Compound & Space group & Case & Theory & Remark & Result & expt. \\
\hline
SrAg2RuF8 & P2/m & - & r2SCAN meta-GGA & - & mean phonon frequency ⟨ω⟩ for Ag atoms 85 cm-1; mean phonon frequency ⟨ω⟩ for Sr atoms 125 cm-1; mean phonon frequency ⟨ω⟩ for Ru atoms 266 cm-1; mean phonon frequency ⟨ω⟩ for F atoms 281 cm-1 & - \\
Zr3Sn2S8 & C2/m & electrons in the conduction band & HSE06 + spin-orbit coupling & - & thermoelectric power (TEP) at 600 K with doping of 1e+18 per cubic centimetre -577 μV/K; thermoelectric power (TEP) at 600 K with doping of 1e+19 per cubic centimetre -381 μV/K; thermoelectric power (TEP) at 600 K with doping of 1e+20 per cubic centimetre -207 μV/K; thermoelectric power (TEP) at 600 K with doping of 1e+21 per cubic centimetre -87 μV/K & - \\
C3H4CdIN3S & P21/c & - & r2SCAN+rVV10 & - & calculated E_g^dir (with SOC) 3.86 eV & - \\
MnAl2 & Fddd & - & DFT (PBEsol) & - & length of lattice vector a 4.681 Å; unit-cell edge length b 7.855 Å; c-axis length 8.557 Å; calculated density 4.598 g cm⁻³; nearest-neighbor distance averaged over all atoms 2.512 Å; minimum interatomic distance 2.512 Å & - \\
SrZnSeO5 & C2/c & - & r2SCAN meta-GGA & - & harmonic mean of the directional hole effective masses 2.073 m_e & - \\
Mg2Ag7InSb2 & Cmmm & - & r2SCAN meta-GGA & - & ratio of absorption cross-section to particle volume for a small sphere suspended in water at wavelengths of 400 to 700 nm 16 μm²/μm³; ratio of absorption cross-section to particle volume for a small sphere suspended in water at wavelengths of 700 to 1350 nm 4.9 μm²/μm³ & - \\
Cu(AsF6)F & Imma & - & r2SCAN meta-GGA & - & maximum spin moment within an atomic sphere 0.75 μB; average spin splitting within 1 eV below the valence band maximum 0.005 eV; average spin splitting in the lowest 1 eV of unoccupied states 0.019 eV; total energy of the lowest non-AM ordering minus that of the lowest AM ordering 0.0 meV per magnetic atom & - \\
CaAgO2 & Cmmm & - & r2SCAN meta-GGA & has imaginary modes; without LO-TO splitting & highest-frequency Γ mode without LO–TO splitting 453 cm-1 & - \\
C13H8CuN7S & P2_1/m & - & r2SCAN+rVV10 & - & a-axis hole effective mass 0.62 m_e; hole effective mass perpendicular to the ab plane 9.2 m_e & - \\
SrMg2Sb2 & P-3m1 & - & r2SCAN+rVV10 & - & C11 84.7 GPa; C12 26.1 GPa; C13 22.3 GPa; C33 74.6 GPa; C44 31.9 GPa; C14 6.0 GPa & - \\
Sr2LuSbO6 & R-3 & - & r2SCAN meta-GGA & - & E_f -2.95 eV/atom & - \\
CoNb4C2S4 & P2/m & - & r2SCAN meta-GGA & - & plasma frequency 1.96 eV; r.m.s. Fermi speed 2.86 ×10⁵ m/s; resistivity–mean free path product (ρλ) 40.8 ×10⁻¹⁶ Ω m²; minimum plasma frequency 1.07 eV; largest principal plasma frequency 2.39 eV; ρλ product along the best axis 28.2 ×10⁻¹⁶ Ω m² & - \\
Ta5WMn4 & P4/mmm & - & r2SCAN meta-GGA & - & C11 433 GPa; C12 173 GPa; C13 151 GPa; C33 459 GPa; C44 91.8 GPa; C66 88.4 GPa & - \\
C2F6Hg2O6Se2 & P-1 & under an applied pressure of 1.5 GPa & HSE06+BSE & - & binding energy E_b of the lowest-energy direct exciton 1.108 eV; excitation energy of the lowest-lying bright excitonic state 3.219 eV; index of refraction at 589 nm (excitons included) 1.963 & - \\
Gd3MgAlS7 & P6_3 & - & r2SCAN meta-GGA & - & square root of the per-axis mean-square displacement (MSD) of Gd at 0 K 0.036 Å; square root of the per-axis mean-square displacement (MSD) of Mg at 0 K 0.055 Å; square root of the per-axis mean-square displacement (MSD) of Al at 0 K 0.050 Å; square root of the per-axis mean-square displacement (MSD) of S at 0 K 0.051 Å & - \\
copper(I) tetracyanoborate (CuBC4N4) & P-43m & - & r2SCAN meta-GGA & - & pressure coefficient of the band gap dE_g/dP 33.7 meV/GPa; calculated dE_g/d ln V -2.31 eV; calculated a_V (lowest direct gap) -2.42 eV; bulk modulus under hydrostatic loading 68.3 GPa & - \\
amorphous Al82Hf18 oxide & - & - & r2SCAN+rVV10 & a learned potential made the glass; this method failed its lab check; its conductivities tend to be low & AF thermal conductivity at 100 K 0.438 W/mK; AF thermal conductivity at 150 K 0.704 W/mK; AF thermal conductivity at 200 K 0.917 W/mK; AF thermal conductivity at 250 K 1.08 W/mK; AF thermal conductivity at 400 K 1.35 W/mK; AF thermal conductivity at 500 K 1.44 W/mK & - \\
CaIn5O8 & R-3m & - & r2SCAN meta-GGA & - & calculated density 6.26 g cm⁻³; decomposition energy ΔE_d (compound minus competing phases) 73 meV atom⁻¹; cohesive energy (E_coh) 4.57 eV/atom; total density of states (TDOS) at E_F 0.08 per eV per atom & - \\
Ca2VO4Cl & Pbcm & oxygen on the chlorine site & r2SCAN with HSE06 band edges & - & spectral width of the emission at T = 300 K (h⁺ capture, initial q = -1) 0.67 eV & - \\
C3H5KN4O3S & P21/c & - & r2SCAN+rVV10 & - & average volume per atom 10.9 Å³ per atom & volume 11.60 Å³/atom (294 K, diffraction) \\
Zn2HfO4 & C2/m & - & r2SCAN meta-GGA & - & upper limit of the phonon spectrum 760 cm-1; phonon band centre 329 cm-1; Debye characteristic temperature from the first moment of the phonon spectrum 631 K; width of the widest forbidden frequency range between phonon bands 0 cm-1; ZPVE 61.2 meV atom⁻¹; isochoric specific heat capacity (298 K) 0.369 J/g·K & - \\
Ca2Sn3O8 & C2/m & - & r2SCAN meta-GGA & - & shear modulus 51 GPa; tensile modulus 135 GPa & - \\
Zr3Ni2RhGa3 & P-62m & - & r2SCAN meta-GGA & - & DOS at the Fermi level 0.47 per eV per atom & - \\
vanadium monosulfide (VS) & Cmcm & neutral sulfur vacancy, S-rich conditions & r2SCAN meta-GGA & - & defect formation energy (no ionic relaxation) 4.51 eV; change in total magnetic moment 0.0 μB & - \\
K3Zn2F7 & I4/mmm & zinc self-interstitial & r2SCAN with HSE06 band edges & further charges may be stable & ZPL (h⁺ capture at q = 0) 3.88 eV; Franck–Condon relaxation energy on hole trapping by the 0 charge state 1.98 eV; average phonon energy for hole capture in charge state 0 30 meV; S (Huang–Rhys, lower bound) for h⁺ capture at q = 0 67.0; crossing-point barrier for nonradiative multiphonon hole capture by the center in charge state 0 0.46 eV; emission maximum assuming radiative hole capture by a center of charge 0 1.90 eV & - \\
MgHgZnTe3 & Cm & (010)-oriented surface, film thickness 4.5 Å & HSEsol & - & E_vac − E_VBM 5.97 eV & - \\
KCa2Br5 & Immm & - & r2SCAN meta-GGA & - & r2SCAN gap without SOC 4.43 eV & - \\
SbCl4F & I-4 & - & r2SCAN+D4 & - & calculated E_gap 1.93 eV & - \\
Ni5SbP & P4/mmm & - & r2SCAN meta-GGA & - & imaginary part of the interband dielectric function at 0.5 eV 63; imaginary part of the interband dielectric function at 0.75 eV 32; imaginary part of the interband dielectric function at 1 eV 21; imaginary part of the interband dielectric function at 1.25 eV 24; imaginary part of the interband dielectric function at 1.5 eV 28; imaginary part of the interband dielectric function at 2 eV 15 & - \\
α-Al2O3 & R-3c & Ga on Al's site next to Mg on Al's site & r2SCAN meta-GGA & some electrons of Ga_Al–Mg_Al(-3) may be the host's own & metastable triple acceptor level (2-/3-) above E_v 6.80 eV & - \\
hafnium silicon selenide (HfSiSe) & P4/nmm & electrons in the conduction band & HSE06 + spin-orbit coupling & - & thermoelectric power (TEP) at 900 K with doping of 1e+20 per cubic centimetre -3 μV/K & - \\
Cu6Ge4Si6P12S & I-43m & - & r2SCAN+rVV10 & - & E_f -0.20 eV/atom & - \\